When rhombohedral PtNi (R-3m) is calculated with r²SCAN, the volume per atom is 13.4 Å^3/atom. We ran PBEsol on CuPt-type GaInP2 and found that its volume per atom is 22.7 Å^3/atom. When trigonal La2Br (P-3m1) is calculated with r²SCAN+rVV10, the volume per atom is 36.7 Å^3/atom. When LaS (Fm-3m) at ambient pressure is measured, the volume is 24.24 Å³/atom (diffraction). When NaCl-type LaS (at 1 GPa) is calculated with r²SCAN, the volume per atom is 25.2 Å^3/atom. We ran HSE06+D3 on tetragonal Bi2YO4F (P4/mmm) and found that its volume per atom is 14.9 Å^3/atom. When CsYO2 (P63/mmc) is calculated with r²SCAN, the volume per atom is 18.5 Å^3/atom. When cubic RhCa2H6 (Fm-3m) is calculated with r²SCAN, the volume per atom is 10.3 Å^3/atom. When NiAs-type ScTe (-1.2% uniaxial strain along [0001]) is calculated with MACE-MPA-0 (machine-learned potential), the volume per atom is 25.6 Å^3/atom. When tetragonal Tl5S2I (I4/mcm) is calculated with r²SCAN+rVV10, the volume per atom is 30.5 Å^3/atom. When Sr2BiSbO6 (P21/c) is calculated with HSE06, the volume per atom is 14.6 Å^3/atom. When β1-Ni3Si is calculated with LDA, the volume per atom is 10.1 Å^3/atom. We ran r²SCAN on tetragonal RhLaGe3 (I4mm) and found that its volume per atom is 19.9 Å^3/atom. When monoclinic AlIn2ScO6 (Cm) (+2% biaxial strain in the (010) plane) is calculated with LDA, the volume per atom is 11.7 Å^3/atom. We ran PBEsol on chalcopyrite-type SnZnP2 and found that its volume per atom is 22.3 Å^3/atom. We ran PBE+D3 on tetragonal RbN2 (I4/mmm) and found that its volume per atom is 23.0 Å^3/atom. We ran r²SCAN+rVV10 on tetragonal Mg2Rb2AsP (P4mm) and found that its volume per atom is 27.2 Å^3/atom. When WHgO4 (C2/c) is measured, the volume is 13.47 Å³/atom (295 K, diffraction). We ran PBEsol on monoclinic WHgO4 (C2/c) and found that its volume per atom is 13.6 Å^3/atom. Measurements on LaScO3 (Pnma) find a volume of 13.31 Å³/atom (diffraction). We ran vdW-DF-C09 on LaScO3 (P-6m2) and found that its volume per atom is 18.5 Å^3/atom. We ran r²SCAN on orthorhombic BiInK3As (Pmc21) and found that its volume per atom is 33.5 Å^3/atom. When CuPt-ordered GaAlAs2 (R3m) is calculated with optB86b-vdW, the volume per atom is 23.1 Å^3/atom. We ran r²SCAN on Li2AlBS4 (I-4) and found that its volume per atom is 17.4 Å^3/atom. We ran r²SCAN on trigonal InMg5 (P-3m1) and found that its volume per atom is 23.0 Å^3/atom. When orthorhombic CaI2 (Pnnm) is calculated with PBEsol, the volume per atom is 39.8 Å^3/atom. When hexagonal MnOHCl (P63mc) is calculated with r²SCAN+U, the volume per atom is 13.9 Å^3/atom.